Simulation summary

Ge4Te2SeS (R3m) / DFT (PBE) / density: 5.40 g/cm^3 / ΔE vs. competing phases: 33 meV atom⁻¹ / cohesive energy: 3.32 eV/atom
KBiCrOsO6 (R3) / r2SCAN+U / total magnetic moment per atom: 0.00 μB/atom
Ca2Rh2As (Fdd2) / r2SCAN meta-GGA / total magnetic moment per atom: 0.00 μB/atom
NaNi2As2 (I4/mmm) / r2SCAN+rVV10 / density: 6.09 g/cm^3 / cohesive energy: 3.81 eV/atom / D(EF): 0.547 per eV per atom
Rb4K2Kr3Te3 (I4/mmm) / r2SCAN meta-GGA / formation enthalpy: -0.89 eV/atom
corundum-type Ga2O3 (0001) surface, 6.8 Å thick film / DFT (PBE) / surface ionization potential (IP): 7.07 eV
KNa5H5F (C2/m) / HSE06 hybrid DFT / calculated electronic band gap: 4.56 eV
BaPt2Al2 (I4/mmm) / r2SCAN meta-GGA / calculated electronic band gap: 0.00 eV
InCu2Sb (P-6m2) / DFT (PBEsol) / ρ(300 K): 7.1 uOhm cm
cubic AlP, biaxially strained by +2% in the (001) plane, cell otherwise fixed / B3LYP / calculated electronic band gap: 3.01 eV; vs experiment: unstrained AlP (F-43m): band gap 2.4 eV (300 K)
Ca2FeTaO6 (P4/mmm) / SevenNet-0 (machine-learned potential) / lowest zone-center optical phonon frequency (negative if imaginary): -81.31 cm⁻¹
InGaBAs3 (Imm2) / PET-OMat-S (machine-learned potential) / formation enthalpy: 0.03 eV/atom
NaSrTlSn (F-43m) / r2SCAN meta-GGA / density: 5.94 g/cm^3 / ΔE vs. competing phases: 52 meV atom⁻¹ / cohesive energy: 2.48 eV/atom
α-Mg / r2SCAN meta-GGA / ρ0 × λ (∥ c): 9.513 10⁻¹⁶ Ω m²
KBa2LaS4 (Cmmm), start: HSE06 / derived from G₀W₀@HSE06 / one-shot GW bandgap correction ΔEg on top of HSE06: 0.91 eV
monoclinic K2TeBr6 (P2_1/c) / r2SCAN+rVV10 / total magnetic moment per atom: 0.00 μB/atom
NaLiZnCl4 (Pc) / r2SCAN meta-GGA / mean atomic volume: 26.3 Å^3/atom
Ra2SiS4 (C2/m) / r2SCANh / calculated electronic band gap: 3.88 eV
TlPb3S4 (Fm-3m) / r2SCAN meta-GGA / mean atomic volume: 26.4 Å^3/atom
A15 Ti3Pt / DFT (PBE) / formation enthalpy: -0.63 eV/atom
alpha-Cu3V2O8 (P-1) / r2SCAN meta-GGA / calculated Eg (direct): 1.15 eV
AuIn2 (Fm-3m), ε_[001] = +1%, uniaxial / DFT (PBEsol) / 300 K lattice-scattering resistivity in the basal plane: 7.908 uOhm cm / phonon-limited electrical resistivity ρc at 300 K: 7.646 uOhm cm / e-ph coupling constant: 0.396 / electron MFP at 300 K: 15.24 nm; vs experiment: unstrained AuIn2 (Fm-3m): resistivity 6.3 μΩ cm (273 K)
zinc-blende CdS, biaxial ε∥ = +1%, (111) plane / DFT-LDA / mean atomic volume: 24.7 Å^3/atom; vs experiment: unstrained CdS (F-43m): volume 24.81 Å³/atom (diffraction)
LaRhSb (Pnma) / r2SCAN+rVV10 / mean atomic volume: 23.2 Å^3/atom
(P2I4)(NH3) (P1) / HSE06 hybrid DFT / calculated Eg (direct): 3.02 eV
CaC2-type YC2, [001]–[100] shear strain: +2.25% / MACE-MPA-0 (machine-learned potential) / E(ε) − E(0): 0.170 meV atom⁻¹ / shear stress: 0.175 GPa
ErBi2O4Cl (P4/mmm) / DFT (PBE) (remark: 4f moments left out) / total magnetic moment per atom: 0.00 μB/atom
ilmenite LiNbO3 / r2SCAN meta-GGA / density: 4.41 g/cm^3 / ΔE vs. competing phases: 31 meV atom⁻¹ / cohesive energy: 6.07 eV/atom; vs experiment: LiNbO3 (R3c): density 4.7 g/cm³ (single crystal, Li-deficient)
10^19.2 cm⁻³ Nb-doped MoSe2 from growth at 700 °C and anion share 0.7 / VASP (PBEsol) / log10 of the hole concentration in cm⁻³: 18.74 / acceptor depth: 0.0840 eV / solid solubility as log10(atoms/cm³): 20.88 / supersaturation Δμ: -0.775 eV
CaTc2Si2 (I4/mmm) / r2SCAN meta-GGA / maximum on-site magnetic moment: 0.70 μB / μ0M: 0.00 T / modulus of the electron spin polarization P(EF): 0.0 % / E(lowest non-FM order) − E(FM): -6 meV per magnetic atom
NaLiCO3 (P1) / r2SCAN meta-GGA / total magnetic moment per atom: 0.00 μB/atom
6H-SiC (P63mc) / PET-OMAD-S (machine-learned potential) / K0: 213 GPa; vs experiment: bulk modulus 216.5 GPa (6H, ultrasonic)